Calculated properties

crystal, symmetry, system, theory, remark, result, measured
Mn2NbV3O12, Pm, -, r²SCAN+U, -, θCW 47 K, -
Ba2InNpO6, #225, -, r2SCAN meta-GGA, -, E_hull 0.0 meV/atom; cohesive energy Ec 5.75 eV per atom; mass density 7.64 g/cm3; DFT+SOC formation energy -2.976 eV per atom, -
W2SSe2Te, #156, "neutral missing W atom (next to 3 Se and 3 Te), 24-atom cell", DD-r²SCANH, doubtful, computed occupied-unoccupied gap 0.119 eV; total spin magnetic moment of the cell 0.000 μ_B, -
CsTmZnS3, #63, -, HSE06 hybrid DFT, 4f levels left out, computed smallest direct gap 3.74 eV, -
Mo3B2, #127, "Ge on the Mo site (6-fold site), 4.17% Ge", r²SCAN+SOC, -, DOS near EF (about ±0.4 eV) 0.485 states/eV per atom, -
Pd6Ag2BP, #148, -, r2SCAN meta-GGA, -, principal component of the electric field gradient at the phosphorus site 4.13 ×10²¹ V/m²; η of the EFG at P 0.00, -
Mg6AuZn2, #164, -, r2SCAN meta-GGA, -, hyperbolic window width 0.00 eV; average imaginary part of the interband relative permittivity (800–2500 nm) 69, -
CaPdBN, P4/nmm, -, r2SCAN meta-GGA, -, σ_abs/V for a small spherical nanoparticle in water at λ = 400–700 nm 14 μm²/μm³; σ_abs/V for a small spherical nanoparticle in water at λ = 700–1350 nm 9.9 μm²/μm³, -
BaMg2V2O8, #148, -, r2SCAN meta-GGA, -, in-plane electron effective mass m*ab 5.8 m_e; me* along c 14 m_e, -
In3AsSe3 (100), #8, -, r²SCAN+rVV10, may be polar, surface energy σ 0.6 J/m², -
FeSi2, #64, -, DFT (PBEsol), -, bulk modulus 195 GPa, bulk modulus 243.5 GPa
Ba2(BO3)Br, #164, -, r2SCAN meta-GGA, -, bulk modulus 48 GPa, -
AuIn5Te8, #111, -, r²SCAN+rVV10, -, computed smallest direct gap 0.59 eV; computed SOC-corrected band gap 0.41 eV, "AuIn5Te8 (alloy, P-42c): band gap 0.77 eV (UV-vis absorption)"
BaCr2Nb2O11, C2, -, r²SCAN+U, -, computed smallest direct gap 0.67 eV, -
RbTcBr5, C2/c, -, r²SCAN+rVV10, -, mean atomic volume 35 Å³/atom, -
PbLa2Te4 (100), #122, -, r²SCAN+rVV10, -, surface energy σ 0.5 J/m², -
Pd9PtAu2, #123, -, r²SCAN + spin-orbit coupling, -, spin-only magnetisation 0.20 T, -
Fe2RhCl8, #8, -, r²SCAN+U+rVV10 shifted to the HSE06 gap, -, computed energy difference ΔE (absorption onset minus band gap) 0.12 eV; direct optical absorption onset E_onset at 10 μm⁻¹ 1.40 eV; absorption coefficient at 589 nm from direct transitions 4.5 per μm; ideal solar cell efficiency for a 0.5 μm thick absorber with direct absorption only 24.3 %, -
AcSF, P4/nmm, -, r²SCAN shifted to the HSE06 gap, -, refractive index in the long-wavelength limit 2.16; ε_inf 4.66; optical constant n at 589 nm 2.23; Δn(λ → ∞) 0.093; birefringence at a wavelength of 589 nm 0.111; Abbe number Vd 24, -
La8IrAl2, #12, -, r2SCAN meta-GGA, -, 3p orbital population per Al atom (occupied states) 2.1; centroid of the occupied Al 3p PDOS (EF = 0) -1.34 eV, -
Sc2IrPt (110), #123, 9.1 Å film, r²SCAN+SOC, -, computed band gap 0.0 eV, -
C40 CrSi2, #180, -, r²SCAN + spin-orbit coupling, "The undoped crystal's own electrons and holes change the coefficient by 10 μV/K or more up to 10¹⁹ per cm³ at 600 K and up to 10²⁰ at 900 K, and the second set's often at heavier doping and lower temperature too. Those values hang on the gap, and on giving electrons and holes the same relaxation time. HSE06 gives these bands a gap of 1.37 eV", "σa/τ (undoped, 300 K) 7e-05 ×10¹⁸ per Ω m s; σa/τ (undoped, 600 K) 0.047 ×10¹⁸ per Ω m s; σa/τ (undoped, 900 K) 0.50 ×10¹⁸ per Ω m s; intrinsic σ/τ along c at 300 K 8.6e-05 ×10¹⁸ per Ω m s; intrinsic σ/τ along c at 600 K 0.060 ×10¹⁸ per Ω m s; intrinsic σ/τ along c at 900 K 0.75 ×10¹⁸ per Ω m s", -
Cu2Ga2Te3S, #5, N on the S site, HSE06 hybrid DFT, -, charge-state transition level (0/−) referenced to the VBM 0.04 eV; charge-state transition level (0/−) under the CBM 1.44 eV, -
ordered Si0.5Ge0.3Sn0.2, #8, "neutral missing Sn atom (next to 4 Ge), 30-atom cell, from the pure elements", r2SCAN meta-GGA, -, formation enthalpy 2.7 eV, -